DFT results

crystal & space group & case & measured & functional & remark & calculated band gap [eV] \\
\hline
rhombohedral ordered SnS0.4Se0.4Te0.2 & R3m, #160 & ε_biax = -2.4% in the (10-10) plane & - & HSE03 & doubtful: the cell's symmetry or starting geometry may have kept it from a lower structure & 0.0 \\
rhombohedral SrBi2SnO6 & R3, #146 & P = 4 GPa & - & r²SCAN+SOC & - & 2.8 \\
orthorhombic FrRb2As & Cmcm, #63 & - & - & r²SCAN+rVV10 & - & 0.0 \\
tetragonal Hf2NiRu & P4/mmm, #123 & - & - & r2SCAN & - & 0.0 \\
cubic Ni5PtSe8 & F-43m, #216 & - & - & HSE06 & - & 0.0 \\
tetragonal CaGd2Te4 & I-42d, #122 & - & - & HSE06 & - & 1.8 \\
In2SiF6 & P63mc & - & - & HSE06 & - & 4.7 \\
rhombohedral K6TlF12 & R-3, #148 & - & - & HSE06 & - & 3.1 \\
ordered InTe0.375Se0.375S0.25 & - & freestanding sheet & - & HISS+SOC & - & 2.3 \\
NaAuSe & F-43m & - & - & rSCAN & - & 0.0 \\
Ruddlesden-Popper Sr3Cr2O7 & I4/mmm & - & - & HSE06 & - & 0.0 \\
triclinic NiTiO3 & P1, #1 & - & - & HSE06 & - & 2.8 \\
Sr5Zn2Ga5 & C2/m & - & - & r2SCAN & - & 0.0 \\
SrGd2Al2O7 & I4/mmm & - & - & HSE06 & - & 5.2 \\
rhombohedral Ag6Cd3Sb4Se9S3 & R3, #146 & - & - & HSE06 & - & 1.6 \\
cubic Rb2LiYBr6 & Fm-3m, #225 & lattice parameters set to Rb2LiYCl6 values & - & r2SCAN & - & 4.4 \\
rhombohedral ScSnSbTe4 & R3m, #160 & - & - & rev-vdW-DF2 & - & 0.4 \\
wolframite-type MgWO4 & - & - & band gap = 4.06 eV (wolframite, monoclinic) & HSE06 & - & 4.9 \\
tetragonal MgGaN & P4/nmm, #129 & - & - & HSE06 & - & 0.0 \\
monoclinic BiSbSTe2 & Cm, #8 & uniaxial strain ε = +1% along [010] & - & RS-DDH & - & 0.6 \\
tetragonal ordered Mg0.5Hg0.5S & I-42d, #122 & - & - & HSE06 & - & 2.3 \\
Ti6MnFe5 & Immm & - & - & r2SCAN & - & 0.0 \\
rhombohedral BaCm(CO3)2F & R-3m, #166 & - & - & HSE06 & - & 6.2 \\
monoclinic KAlP2S7 & C2, #5 & - & - & HSE06 & - & 3.7 \\